| Crystal | Symmetry | System | Theory | Result | observed |
|---|---|---|---|---|---|
| S2SnTe2W | Cm | antimony replacing tellurium (9-fold site), 1/12 substitution | r2SCAN+rVV10+SOC | DOS within ~0.4 eV of EF 0.344 states/eV per atom | - |
| Cl2Fe2O4Sr3 | I4/mmm | - | GGA-PBEsol | DOS within ~0.4 eV of EF 0.376 states/eV per atom; spin polarization near the Fermi level -67.89 %; G_VRH 44.78 GPa; E_VRH 110.6 GPa; C11 163.3 GPa; C12 66.73 GPa | - |
| HfNbS8Sn2 | C2/m | - | GGA-PBEsol | DOS within ~0.4 eV of EF 0.291 states/eV per atom | - |
| As4B3In4P3 | R3m | under 4.5 GPa | GGA-PBEsol | DOS within ~0.4 eV of EF 0.145 states/eV per atom | - |
| Zr4AsN2S | P-6m2 | neutral S interstitial, 32-atom cell | r2SCAN meta-GGA | DOS within ~0.4 eV of EF 0.378 states/eV per atom | - |
| Au3Cu5 | Cmmm | - | GAM | DOS within ~0.4 eV of EF 0.282 states/eV per atom | - |
| Bi2Cu2InO4Se2 | I4/mmm | iron replacing bismuth, 1/8 substitution | r2SCAN meta-GGA | DOS within ~0.4 eV of EF 0.230 states/eV per atom; spin polarization near the Fermi level -1.92 %; net spin magnetic moment per cell 3.039 Bohr magnetons; largest single-site spin moment (m_max) 2.607 Bohr magnetons | - |
| Au3CuGa4Sr2 | C222 | neutral nitrogen interstitial, 30-atom simulation cell | HSE06 hybrid DFT | DOS within ~0.4 eV of EF 0.332 states/eV per atom | - |
| GeHfSe8Si2 | Cmm2 | - | GGA-PBEsol | DOS within ~0.4 eV of EF 0.444 states/eV per atom | - |
| Ag2CuNi | Cmm2 | (2+2) SL | WC | DOS within ~0.4 eV of EF 0.697 states/eV per atom | - |
| Ge7Mn2Y3 | Cmmm | silicon replacing germanium (site 2 of 4), 7.14% Si doping | optB88-vdW | DOS within ~0.4 eV of EF 0.596 states/eV per atom | - |
| ordered PtSe1.8Te0.2 | Cm | -3.6% [001] uniaxial strain, lateral dimensions fixed | rev-vdW-DF2 | DOS within ~0.4 eV of EF 0.322 states/eV per atom; total energy per atom referenced to zero strain 11.75 meV atom⁻¹; uniaxial stress (tension positive) -5.037 GPa | - |
| Sc2Nb3C4 | C2/m | - | MS1 | DOS within ~0.4 eV of EF 0.319 states/eV per atom | - |
| Ge11Sn | Pmm2 | neutral lithium interstitial, 24-atom simulation cell | optB88-vdW | DOS within ~0.4 eV of EF 0.201 states/eV per atom | - |
| TiTa3RuCo7 | R3m | Cu substituting for Ru, 1 in 4 | r2SCAN meta-GGA | DOS within ~0.4 eV of EF 1.059 states/eV per atom; spin polarization near the Fermi level -6.20 %; largest single-site spin moment (m_max) 1.622 Bohr magnetons | - |
| Au2RhY | P4/mmm | - | HISS | DOS within ~0.4 eV of EF 0.139 states/eV per atom | - |
| As4CaHfY2 | P2/m | tantalum replacing hafnium, 1/4 substitution | HSEsol | DOS within ~0.4 eV of EF 0.130 states/eV per atom | - |
| AlCo2Ge | P4/mmm | neutral aluminum vacancy, 32-atom simulation cell | r2SCAN meta-GGA | DOS within ~0.4 eV of EF 0.452 states/eV per atom | - |
| CoFeNi6 | Cmcm | ε_biax = -0.5% in the (010) plane | GGA-PBEsol | DOS within ~0.4 eV of EF 1.100 states/eV per atom; spin polarization near the Fermi level -64.49 %; largest single-site spin moment (m_max) 2.805 Bohr magnetons; total energy per atom referenced to zero strain 0.432 meV atom⁻¹; mean in-plane stress σ∥ (positive = tensile) -1.362 GPa | - |
| Ag3AuCaIn2Mg | Cm | - | DFT-LDA | DOS within ~0.4 eV of EF 0.320 states/eV per atom | - |
| Au3CuNi2Sn6 | P-31m | - | HSE06 hybrid DFT | DOS within ~0.4 eV of EF 0.311 states/eV per atom | - |
| AgAl7Ca2 | P4mm | neutral aluminum vacancy (site 4 of 5), 40-atom simulation cell | GGA-PBEsol | DOS within ~0.4 eV of EF 0.314 states/eV per atom | - |
| Cr8Ru | I4/mmm | neutral C interstitial, 27-atom cell | LAK | DOS within ~0.4 eV of EF 0.843 states/eV per atom | - |
| rock-salt NZr | Fm-3m | - | GGA-PBEsol | DOS within ~0.4 eV of EF 0.307 states/eV per atom; G_VRH 157.5 GPa; E_VRH 395.7 GPa; C11 593.7 GPa; C12 109.0 GPa; C44 117.2 GPa | shear modulus 160 GPa, Young's modulus 510 GPa (fcc), C11 471 GPa (rock salt), C12 88 GPa (295 K, neutron scattering), C44 138 GPa (rock salt) |